First-principles data

Cr1 Si1 Te3 (space group R-3, #148) | HISS | theoretical E<sub>g</sub>: 1.0 eV [experimental value: band gap 0.4 eV (layered rhombohedral R-3, single crystal, 300 K, UV-visible absorption)]